RbRhSe2 (R-3m) / r2SCAN+rVV10 / density: 6.08 g/cm³ / E_hull (compound itself excluded from the hull): -34 meV/atom / cohesive energy (E_coh): 3.86 eV/atom
Ge3N8Sn3 (R-3m), -1% biaxial strain in the (11-20) plane / HSE06@PBE / calculated band gap: 1.7 eV
NaPSr (Pnma) / HSE06 / calculated smallest valence-to-conduction band separation at the same k-point: 2.11 eV
As2CaO6 (P-31m) / PBEsol / calculated minimum direct band gap: 3.871 eV
wurtzite SZn (P63mc), (10-10) surface plane, 16.2 Å film / LDA / surface ionization potential (IP): 6.1 eV [lab value: SZn (phase not stated): surface ionisation energy = 7.5 eV]
Br6K2Os (Fm-3m) / RPBE / calculated band gap: 0.0 eV
Ni7O8 (P-3m1) / r2SCAN+U (remark: the magnetic order is undecided) / magnetic moment: 0.2 μB per atom
CaNi4P3 (P4/mmm) / r²SCAN / calculated band gap: 0.0 eV
KNO (Cmce) / r2SCANh / formation enthalpy: -0.8 eV/atom
HfS4Zr (C2/m) / PBE+D3(BJ) / cell parameter a: 13.07 Å / b-axis lattice constant: 3.617 Å / c-axis length: 6.262 Å / density: 5.087 g/cm³ / mean NN distance: 2.539 Å / β (conventional cell): 118.6 °
BiO8RbW2 (C2/c) / r2SCAN+rVV10 / magnetic moment: 0.0 μB per atom
HO2Y (Aea2) / a learned potential, which relaxed it where DFT didn't / volume of the structure optimised with an ML potential alone: 10.99 Å³ per atom / E_form (relaxed and evaluated with an ML potential): -2.898 eV/atom / energy above the convex hull after relaxation with a machine-learned potential alone: 69 meV/atom
Ba2Fe5O8(BO3) (P3) / HSE06 / calculated band gap: 3.0 eV
Li3Mn3O8Rb2 (F222) / r2SCAN+U / formation enthalpy: -1.7 eV/atom
Ho4K2O7 (R32) / r²SCAN / formation enthalpy: -3.0 eV/atom
cubic F6GeRb2 / LDA / volume: 15 Å³ per atom [lab value: F6GeRb2 (P63mc): volume = 16.35 Å³/atom (diffraction)]